DFT results

* La2TcO5 (I4/m, tetragonal): r²SCAN hole mass (in the ab plane) 14 m_e, hole mass (along c) 1.8 m_e
* ZnSc2F8 (C2/m, monoclinic): r²SCAN gap slope with pressure -39.0 meV/GPa, computed gap slope with log volume 2.91 eV, computed least direct gap slope with log volume 1.87 eV, hydrostatic bulk modulus 74.6 GPa
* Li2WS4 (I-42m): HSE computed band gap 2.29 eV
* MgBeSe2 (I-42d, tetragonal), fluorine incorporated on the selenium sublattice: HSE transition level above valence band (+1/-1) 3.04 eV, transition level below conduction band (+1/-1) 0.61 eV
* PbCd(CO3)2 (R-3, rhombohedral): r2SCAN shifted to the HSE06 gap with spin–orbit coupling refractive index at long wavelengths 1.85, electronic permittivity 3.42, refractive index at 589 nm 1.89, birefringence at long wavelengths 0.187, birefringence at 589 nm 0.202, Abbe number 32
* CrRhBr6 (C2), at 600 K: r2SCAN+U+rVV10 lattice thermal conductivity 2.0 W/(m K), isotopically pure lattice thermal conductivity 2.0 W/(m K), lattice thermal conductivity in 100 nm grains 1.6 W/(m K), lattice thermal diffusivity 1.3 mm²/s, isochoric heat capacity 1.56 MJ/(m³ K), heat capacity weighted anharmonic linewidth percent of frequency 2.3
* HfZrO4 (Pc, monoclinic), lanthanum-tungsten pair (La_Zr–W_Hf), alloy in an ordered configuration: HSE (remark: some electrons of La_Zr–W_Hf(-4) may be the host's own) transition level above valence band (-3/-4) 5.16 eV, transition level below conduction band (-3/-4) 0.42 eV
* KNaRu2O6 (C2/c, monoclinic): GGA-PBEsol (remark: not the ground state) computed band gap 0.18 eV
* KCrS2 (R-3m): r²SCAN mean on site force constant (K) 45 N/m, mean on site force constant (Cr) 171 N/m, mean on site force constant (S) 125 N/m
* La3MnAlS7 (P6_3, hexagonal), ferromagnetic configuration: LDA+U largest spin moment on one atom 4.430 μB
* LaYSc2S4 (P2/m, monoclinic): r²SCAN interband ε2 (0.5 eV) 32, interband ε2 (0.75 eV) 7.8, interband ε2 (1 eV) 3.7, interband ε2 (1.25 eV) 2.5, interband ε2 (1.5 eV) 2.3, interband ε2 (2 eV) 1.9
* Zr2AsN (P6_3/mmc, hexagonal): r²SCAN plasma frequency 3.07 eV, rms Fermi velocity 5.81 ×10⁵ m/s, resistivity times mean free path 31.9 ×10⁻¹⁶ Ω m², lowest plasma frequency 2.71 eV, highest plasma frequency 3.24 eV, resistivity times mean free path along best axis 28.3 ×10⁻¹⁶ Ω m²
* CoCrV4O12 (P1, triclinic): r2SCAN+U mean field temperature 150 K, Curie Weiss temperature 45 K
* Fe7Co4Ga (P-1): r²SCAN bulk modulus 183 GPa
* KTl2PO4 (Pmn2_1, orthorhombic): r2SCAN+rVV10 nearest neighbours (P–O) 1.54 Å, nearest neighbours (Tl–O) 2.42 Å, nearest neighbours (K–O) 2.61 Å
* Co2RuInN (P4/mmm, tetragonal): r²SCAN electrons per atom (filled shells, Co 3d) 7.8, band centre from the Fermi level (filled shells, Co 3d) -2.30 eV, electrons per atom (filled shells, Ru 4d) 7.2, band centre from the Fermi level (filled shells, Ru 4d) -2.81 eV, electrons per atom (filled shells, In 5s) 1.1, band centre from the Fermi level (filled shells, In 5s) -7.35 eV
* ScVSbO6 (C2/c, monoclinic): r2SCAN+U (remark: without LO-TO splitting) top optical phonon 738 cm-1
* HoRh3B2 (P6/mmm, hexagonal): r²SCAN field gradient Vzz (Rh) 6.79 ×10²¹ V/m², field gradient's asymmetry (Rh) 0.76, field gradient Vzz (B) -0.43 ×10²¹ V/m², field gradient's asymmetry (B) 0.00, quadrupole coupling size (B) 0.424 MHz, highest NQR line (B) 0.212 MHz
* LaRh3In2 (P6/mmm, hexagonal): r²SCAN interband ε2 (3 eV) 9.6, interband ε2 (5 eV) 10
* Y4AlSbS9 (Aea2, orthorhombic): r²SCAN energy above hull 0.0 meV/atom, cohesive energy 5.16 eV/atom, density 3.98 g/cm³, formation energy with spin-orbit coupling -1.873 eV/atom
* W2Zn9Ga3 (P-3m1, trigonal): r²SCAN elastic constant (C11) 208 GPa, elastic constant (C12) 84.4 GPa, elastic constant (C13) 66.2 GPa, elastic constant (C33) 238 GPa, elastic constant (C44) 52.3 GPa, elastic constant (C14) 2.9 GPa
* Sc2ZrO (Cmmm, orthorhombic): r²SCAN volume 17.6 Å³/atom
* WPd3 (Pmmn, orthorhombic): r²SCAN absorption of a small sphere in water (400 to 700 nm) 7.9 μm²/μm³, absorption of a small sphere in water (700 to 1350 nm) 2.6 μm²/μm³
* LaFe4Sb12 (Im-3): PBE0 (remark: perhaps far from converged in the k-mesh) isotropic shear modulus 46.9 GPa, isotropic Young's modulus 113 GPa, isotropic Poisson's ratio 0.209, elastic constant C11 134 GPa, elastic constant C12 30.8 GPa, elastic constant C13 30.8 GPa; vs experiment: shear modulus = 57 GPa (skutterudite, 298 K, 99% dense), Young's modulus = 141 GPa (ultrasound and nanoindentation), Poisson's ratio = 0.23 (skutterudite, 298 K, 99% dense)